Calculations on ordered IrPTe0.75S0.25 in No. 146 (+3% biaxial strain in the (0001) plane, other dimensions held) with LDA yield a calculated lowest direct band-gap energy E_dir of 1.230 eV.
Experiment gives MgGeN2 (Pna21) a band gap of 4.28 eV (film, optical transmittance). Calculations on MgGeN2 in I-42d with r2SCAN+D3(BJ)-ATM yield a calculated lowest direct band-gap energy E_dir of 3.240 eV.
Calculations on K2AuCuS2 in No. 12 with DSH yield a calculated lowest direct band-gap energy E_dir of 3.555 eV.
With PBEsol, we obtain for the (100) face of Cs2CdAsH in No. 11 (21.7 Å film) a calculated lowest direct band-gap energy E_dir of 1.400 eV.
Calculations on ordered Cs1.5Li1.5P in No. 166 (on the lattice of Cs3Li3As2) with PBEsol yield a calculated lowest direct band-gap energy E_dir of 1.515 eV.
Calculations on CsAuF6 in No. 166 with CAM-B3LYP yield a calculated lowest direct band-gap energy E_dir of 8.088 eV.
With r2SCAN, we obtain for ordered In0.25Al0.75P0.25Sb0.75 in No. 160 (-1% uniaxial strain along [11-20]) a calculated lowest direct band-gap energy E_dir of 0.637 eV.
With B1WC, we obtain for FePSe in No. 14 (+1.5% uniaxial strain along [001], other dimensions held) a calculated lowest direct band-gap energy E_dir of 1.566 eV.